First-principles data

compound & symmetry & system & functional & remark & result & lab value \\
\hline
Pd4CuIn intermetallic & P3m1 & on the lattice of Ag4CuIn & HSE06 & - & DOS within ~0.2 eV of EF 0.495 states/eV per atom; electron spin polarization in an energy window around EF -34.91 %; max. atomic spin moment ms 0.462 Bohr magnetons & - \\
Ti2Zn2InGa intermetallic & P-6m2 & - & OFR2 & - & DOS within ~0.2 eV of EF 0.340 states/eV per atom & - \\
RuZnGa2 intermetallic & P4/mmm & - & LDA (VWN) & - & DOS within ~0.2 eV of EF 0.513 states/eV per atom; average Fermi velocity 4.720 10⁵ m/s & - \\
LuZr4 & I4/m & on the lattice of ScZr4 & HSEsol & - & DOS within ~0.2 eV of EF 1.116 states/eV per atom & - \\
ScGa2Al3 intermetallic & P-4m2 & - & LDA (VWN) & - & DOS within ~0.2 eV of EF 0.478 states/eV per atom & - \\
Sc4Ir2Mg intermetallic & R-3m & - & vdW-DF-C09 & - & DOS within ~0.2 eV of EF 0.868 states/eV per atom & - \\
Mn2SSe2 & - & sheet, two layers, parallel, Se over Se & HSE12s & - & DOS within ~0.2 eV of EF 0.233 states/eV per atom; electron spin polarization in an energy window around EF 100 %; max. atomic spin moment ms 4.354 Bohr magnetons & - \\
CaGa3Al intermetallic & I4mm & at 2 GPa & LDA & - & DOS within ~0.2 eV of EF 0.187 states/eV per atom & - \\
Ta5Sn intermetallic & Cmmm & (010) slab, 6.8 Å film & MS-B86bl & - & DOS within ~0.2 eV of EF 1.544 states/eV per atom & - \\
Mg6In2N (magnesium indium nitride) & Fm-3m & - & PBEsol & doubtful & DOS within ~0.2 eV of EF 0.379 states/eV per atom & - \\
FeGa6Ge2 (iron gallium germanide) & P-62m & on the lattice of FeAl6Ge2 & r²SCAN & - & DOS within ~0.2 eV of EF 0.281 states/eV per atom; Hill-averaged shear modulus GH 38.51 GPa; Hill-averaged Young's modulus 102.7 GPa; elastic constant C11 171.3 GPa; elastic constant C12 108.6 GPa; elastic constant C13 52.83 GPa & - \\
Ru3MoN2 (ruthenium molybdenum nitride) & P3m1 & - & PBEsol & - & DOS within ~0.2 eV of EF 0.764 states/eV per atom & - \\
V2Pt6B (vanadium platinum boride) & Fm-3m & - & TPSS & - & DOS within ~0.2 eV of EF 0.914 states/eV per atom; electron spin polarization in an energy window around EF 95.99 %; max. atomic spin moment ms 2.156 Bohr magnetons & - \\
CaRuAs (calcium ruthenium arsenide) & P4/nmm & on the lattice of BaRuAs & rVV10 & - & DOS within ~0.2 eV of EF 0.669 states/eV per atom; elastic constant C11 81.97 GPa; elastic constant C12 14.22 GPa; elastic constant C13 -9.12 GPa; elastic constant C33 -9.09 GPa; elastic constant C44 0.96 GPa & - \\
Ba2CaRuSe6 & I4/m & - & LDA & - & DOS within ~0.2 eV of EF 0.774 states/eV per atom; electron spin polarization in an energy window around EF -10.81 %; max. atomic spin moment ms 0.180 Bohr magnetons & - \\
Au4Al3 intermetallic & I4/mmm & +5.4% shear strain between [110] and [001] & HSE06 & - & DOS within ~0.2 eV of EF 0.105 states/eV per atom; elastic strain energy 7.998 meV atom⁻¹; tangential stress 3.073 GPa & - \\
TiPdP (titanium palladium phosphide) & P-62m & on the lattice of ScPdP & HSE06 & - & DOS within ~0.2 eV of EF 0.541 states/eV per atom & - \\
AgGeSeS2 & C2/m & -1.5% biaxial strain in the (001) plane & r2SCAN+D3(BJ) & - & DOS within ~0.2 eV of EF 0.572 states/eV per atom; elastic strain energy 1.665 meV atom⁻¹; mean biaxial stress (tension positive) -0.855 GPa & - \\
CaAg intermetallic & Pm-3m & - & HSE06 & - & DOS within ~0.2 eV of EF 0.675 states/eV per atom; average Fermi velocity 6.834 10⁵ m/s; Hill-averaged shear modulus GH 14.91 GPa; Hill-averaged Young's modulus 38.98 GPa; elastic constant C11 50.85 GPa; elastic constant C12 25.13 GPa & - \\
Hf4GaSnN2 (hafnium gallium tin nitride) & P-6m2 & (11-20) slab, 6.4 Å film & r²SCAN & - & DOS within ~0.2 eV of EF 0.492 states/eV per atom & - \\
Ca2Au4AgSn3 & P-4m2 & on the lattice of Sr2Au4AgSn3 & PBEsol & - & DOS within ~0.2 eV of EF 0.366 states/eV per atom & - \\
IrNiCu2 intermetallic & C2/m & +2% biaxial strain in the (100) plane, other dimensions held & HSE06 & - & DOS within ~0.2 eV of EF 0.376 states/eV per atom; average Fermi velocity 5.584 10⁵ m/s; elastic strain energy 15.53 meV atom⁻¹; mean biaxial stress (tension positive) 9.678 GPa & - \\
ScCdAu4 & F-43m & - & HSE06 & - & DOS within ~0.2 eV of EF 0.541 states/eV per atom & - \\
Ba (barium metal) & Cmcm & - & PBEsol & - & DOS within ~0.2 eV of EF 1.418 states/eV per atom; average Fermi velocity 2.980 10⁵ m/s & - \\
InSbSTe2 & Imm2 & - & AM05 & - & DOS within ~0.2 eV of EF 0.481 states/eV per atom & - \\
TmMn2Ge2 & I4/mmm & +1.5% biaxial strain in the (110) plane & HSE03 & - & DOS within ~0.2 eV of EF 0.362 states/eV per atom; electron spin polarization in an energy window around EF -45.94 %; max. atomic spin moment ms 3.696 Bohr magnetons & unstrained TmMn2Ge2 (I4/mmm): ordered moment = 6.63 μB (polycrystal, for Tm, 2 K, neutron powder diffraction) \\
Os4Pt5 intermetallic & I4/mmm & - & LDA (VWN) & - & DOS within ~0.2 eV of EF 0.965 states/eV per atom & - \\
BaRuO3 (barium ruthenate) & P6_3mc & +1.5% biaxial strain in the (10-10) plane & PBEsol & - & DOS within ~0.2 eV of EF 0.651 states/eV per atom; elastic strain energy 3.255 meV atom⁻¹; mean biaxial stress (tension positive) 2.737 GPa & - \\
Nb2Pt & I4/mcm & at 9 GPa & TASK & - & DOS within ~0.2 eV of EF 0.809 states/eV per atom & - \\
MgHfNbC (magnesium hafnium niobium carbide) & P2/m & - & PBEsol & - & DOS within ~0.2 eV of EF 0.669 states/eV per atom; Hill-averaged shear modulus GH 54.76 GPa; Hill-averaged Young's modulus 141.0 GPa; Poisson's ratio (Hill) 0.288; longitudinal sound velocity vl (polycrystalline) 4.887 km/s; transverse wave speed cT in a polycrystalline solid 2.668 km/s & - \\
Na2Cu2ZrSe4 (sodium copper zirconium selenide) & C2/m & on the lattice of Na2Cu2ZrS4 & r²SCAN & - & DOS within ~0.2 eV of EF 0.074 states/eV per atom & - \\
Sr2AgTl intermetallic & P2_1/m & on the lattice of Sr2AgAl & r²SCAN & - & DOS within ~0.2 eV of EF 0.579 states/eV per atom & - \\